CuAlCl4 [Pna21]
functional: r²SCAN
na: 1.746
refractive index for light polarized along the b axis: 1.711
index of refraction for c-polarized light: 1.747

TlAgTeO₃ [No. 45]
functional: r²SCAN
na: 2.305
refractive index for light polarized along the b axis: 2.322
index of refraction for c-polarized light: 2.352

NaHSO₄·H₂O [No. 9]
functional: r²SCAN
refractive index n for polarisation along θ = 35° from z, φ = 0° from x: 1.439
refractive index for light polarized along the b axis: 1.464
refractive index n for polarisation along θ = 55° from z, φ = 180° from x: 1.487
measured: refractive index 1.43 (at 589 nm, least principal value)

SrAu₂GeSe₂S₂ [No. 5]
functional: r2SCAN and r2SCAN+rVV10
refractive index for light polarized along the b axis: 2.417
refractive index n for polarisation along θ = 60° from z, φ = 0° from x: 2.590
refractive index n for polarisation along θ = 30° from z, φ = 180° from x: 2.780

Ca₂In₂O₅ [No. 46]
functional: r²SCAN
na: 1.989
refractive index for light polarized along the b axis: 1.969
index of refraction for c-polarized light: 1.977

La(HCO₂)₃ [No. 160]
functional: r²SCAN
refractive index n⊥ for polarisation normal to c: 1.711
index of refraction for c-polarized light: 1.693

Sr2SiSe4 [Ama2]
functional: r2SCAN and r2SCAN+rVV10
na: 2.261
refractive index for light polarized along the b axis: 2.223
index of refraction for c-polarized light: 2.286

BaSn₃S₄ [No. 6]
functional: r2SCAN and r2SCAN+rVV10
refractive index n for polarisation along θ = 19° from z, φ = 180° from x: 2.954
refractive index n for polarisation along θ = 71° from z, φ = 0° from x: 3.094
refractive index for light polarized along the b axis: 3.306

MgGa₂SiN₄ [No. 121]
functional: r²SCAN
refractive index n⊥ for polarisation normal to c: 2.181
index of refraction for c-polarized light: 2.198

monoclinic Cu2SiS3 [Cc]
functional: r²SCAN
refractive index n for polarisation along θ = 77° from z, φ = 0° from x: 2.772
refractive index for light polarized along the b axis: 2.806
refractive index n for polarisation along θ = 13° from z, φ = 180° from x: 2.852

BiTa₃(PO₄)₆ [No. 146]
functional: r²SCAN
refractive index n⊥ for polarisation normal to c: 1.785
index of refraction for c-polarized light: 1.757

Na₅Ho₄Si₄O₁₆F [No. 82]
functional: r²SCAN
refractive index n⊥ for polarisation normal to c: 1.716
index of refraction for c-polarized light: 1.730

BaGeB2Se6 [P1]
functional: r²SCAN
refractive index n for polarisation along θ = 68° from z, φ = 163° from x: 2.535
refractive index n for polarisation along θ = 79° from z, φ = −103° from x: 2.574
refractive index n for polarisation along θ = 25° from z, φ = 12° from x: 2.715

ZnBeSe2 [I-42d]
functional: r²SCAN
refractive index n⊥ for polarisation normal to c: 2.460
index of refraction for c-polarized light: 2.427

Ga₅P₃Se₂S [No. 25]
functional: r²SCAN
na: 2.825
refractive index for light polarized along the b axis: 2.785
index of refraction for c-polarized light: 2.792

InAlSb₂ [No. 115]
functional: r2SCAN and r2SCAN+rVV10
refractive index n⊥ for polarisation normal to c: 3.463
index of refraction for c-polarized light: 3.457

tugtupite (Na₄BeAlSi₄O₁₂Cl)
functional: r²SCAN
refractive index n⊥ for polarisation normal to c: 1.498
index of refraction for c-polarized light: 1.501
measured: refractive index 1.496 (tugtupite, at 589 nm, in the basal plane), refractive index 1.5 (tugtupite, at 589 nm, along c, translucent faceted specimens)

K2CaZr(C2O4)4·8H2O [I-4]
functional: r2SCAN and r2SCAN+rVV10
refractive index n⊥ for polarisation normal to c: 1.551
index of refraction for c-polarized light: 1.549

Cd2Ge2AsP3 [C2]
functional: r²SCAN
refractive index n for polarisation along θ = 37° from z, φ = 180° from x: 3.382
refractive index for light polarized along the b axis: 3.384
refractive index n for polarisation along θ = 53° from z, φ = 0° from x: 3.426

C₆H₄MoN₆O₈Zn₂ [No. 121]
functional: r²SCAN
refractive index n⊥ for polarisation normal to c: 1.525
index of refraction for c-polarized light: 1.602

Sr3SnS4 [Pmm2]
functional: r²SCAN
na: 2.743
refractive index for light polarized along the b axis: 2.353
index of refraction for c-polarized light: 2.634

α-LiNbWO₆
functional: r²SCAN
refractive index n⊥ for polarisation normal to c: 2.313
index of refraction for c-polarized light: 2.050

AgMgGaSe3 [Cm]
functional: r2SCAN and r2SCAN+rVV10
refractive index n for polarisation along θ = 42° from z, φ = 0° from x: 2.481
refractive index n for polarisation along θ = 48° from z, φ = 180° from x: 2.510
refractive index for light polarized along the b axis: 2.542

K₅ThF₉ [No. 36]
functional: r²SCAN
na: 1.436
refractive index for light polarized along the b axis: 1.442
index of refraction for c-polarized light: 1.428
measured: K5ThF9 (phase not stated): refractive index 1.397 (at 589 nm, least principal value)